Values from experiment

compound & method & cell volume [Å³] \\
\hline
GdAsO4 (zircon, I41/amd, 24 atoms per cell) & experiment & 323.7 \\
H9C6N2ClO2 (Pca21, 80 atoms per cell, 296 K, diffraction) & experiment & 834.6 \\
DyAl2Si2 (P-3m1, Z = 1, powder, X-ray diffraction) & experiment & 99.64 \\
LiBiF4 (I41/a, 24 atoms per cell, diffraction) & experiment & 318.1 \\
ThSe (B1, Fm-3m, 8 atoms per cell) & experiment & 204.3 \\
CuP2 (P21/c, 12 atoms per cell, diffraction) & experiment & 193.6 \\
CoAsRh (Pnma, 12 atoms per cell, diffraction) & experiment & 155.8 \\
Tm2Al3Si2 (C2/m, Z = 2, diffraction) & experiment & 256.6 \\
C6H9O2N3 (P21, 40 atoms per cell, 105 K, diffraction) & experiment & 354.1 \\
U2Mo (MoSi2 type, I4/mmm, 6 atoms per cell) & experiment & 115.7 \\
RhBO3 (calcite, R-3c, hexagonal axes, Z = 6) & experiment & 264.7 \\
KAg(CN)2 (P-31c, Z = 6, single crystal) & experiment & 828.7 \\
H6C4S2N2O (P-1, Z = 2, 296 K, diffraction) & experiment & 359.7 \\
RbNaO (P4/nmm, 6 atoms per cell, diffraction) & experiment & 109.4 \\
ZnS (P63mc, Z = 4, diffraction) & experiment & 157 \\
ZnO (wurtzite, P63mc, Z = 2) & experiment & 47.6 \\